Simulation summary

Task: estimate the r2SCAN result for CaPt2ZnSi2 (P-3m1).
Answer: ε″ (interband, 3 eV) 9.1 and ε″ (interband, 5 eV) 6.2

Q: What does r2SCAN give for the (102) surface of La2Mg4CoCu (Amm2) (ending in La over Mg)?
A: The γ_avg is 0.94 J m-2 and the tensile surface stress averaged over both faces and all in-plane directions is 0.3 N/m.

Q: What does AFQMC give for CaAl2S4 (I422, #97)?
A: The E_coh is 4.657 eV/atom.

Q: What does PET-MAD-S 1.6 (machine-learned potential) give for Au?
A: The atomic volume is 17.8 Å3/atom.
As measured, Au (Fm-3m) has a volume of 16.88 Å³/atom (293 K, diffraction).